DFT results

formula, space group, system, theory, remark, result, observed
C26H40FeN2O2, P-1, -, r²SCAN+rVV10, -, electron band mass 17.00 mₑ, -
LaPdY2, Pnma, -, r2SCAN, -, La 5d contribution to N(E_F) in states per eV per La atom 0.84; La 4f contribution to N(E_F) in states per eV per La atom 0.083; Y 4d contribution to N(E_F) in states per eV per Y atom 0.71; Pd 4d contribution to N(E_F) in states per eV per Pd atom 0.079, -
F8GdLi2Sm, I-4, -, r2SCAN, -, NN Li–F separation 1.89 angstrom; NN Gd–F separation 2.29 angstrom; NN Sm–F separation 2.31 angstrom, -
RbFe2SnBr8, P1, -, r²SCAN+U+rVV10, -, E_f -0.94 eV per atom, -
hcp hafnium, P6_3/mmc, ε_biax = +0.5% in the (10-10) plane, HSE06, -, volume per atom 22.9 Å³/atom, unstrained Hf (P63/mmc): volume 22.35 Å³/atom (diffraction)
RuIr, Pmma, "(001) surface, 14.1 Å film", r2SCAN, -, mean NN distance 2.637 angstrom; extent of the slab's atomic coordinates along the surface normal 12.28 angstrom; shortest nearest-neighbor distance 2.602 angstrom, -
Ag2AlBTe4, I-4, -, PBEsol, -, E_f -0.04 eV per atom, -
Ba8Bi4O17, Cm, -, r2SCAN, has imaginary modes, optical permittivity ε_opt 4.99; n 2.23; birefringence 0.104; sub-bandgap reflectance 0.146; electronic polarizability 71.3 Å³ per formula unit; highest polar LO phonon frequency 628 cm⁻¹, -
β-silicon nitride, -, Si-on-N antisite defect adjacent to a Hf atom occupying a Si lattice site (Si_N–Hf_Si), PBE0, Hf_Si–Si_N(+3) may not be converged, ε(+1/+3) − E_v 2.01 eV, -
Sc2WB6, Pbam, -, r2SCAN, -, E_f -0.74 eV per atom, -
AlO6SbSr2, Fm-3m, -, B3LYP, -, calculated largest energy gap near the Fermi level 4.258 eV; calculated E_gap (HOMO-LUMO) 4.258 eV, -
Hf3O8Zr, I-42m, "vacancy on the Hf sublattice (V_Hf), 4d site at (0, 0.5, 0.25)", r²SCAN with HSE06 band edges, "From another starting structure this defect rearranged the whole cell, so a lower form exists, its energies are upper limits, and its levels may be wrong", no. of unpaired electrons for defect charge +2 0.00; no. of unpaired electrons for defect charge +1 1; no. of unpaired electrons for defect charge -4 0.00, -
Ba2ZrSe4, P21/m, -, r²SCAN+rVV10, -, electric field gradient (EFG) V_zz at zirconium nuclei 4.27 ×10²¹ V/m²; EFG asymmetry parameter η at the Zr site 0.20; magnitude of the Zr quadrupole coupling constant 18.2 MHz; Zr NQR frequency ν_NQR (highest line) 5.40 MHz, -
AsCuGa2Se2, I-4m2, at a temperature of 600 K, r2SCAN, -, a-axis lattice thermal conductivity 4.7 W/mK; b-direction phonon thermal conductivity k_ph 4.7 W/mK; κ_ph ∥ c 3.2 W/mK, -
Mg3Ni2Y4, P2/m, -, r2SCAN, -, real relative permittivity (n² − k²) at 633 nm -4.9; Im(ε) at 633 nm 16, -
Ce3O8Th, Pm-3m, -, r2SCAN, -, volume per atom 13.7 Å³/atom, -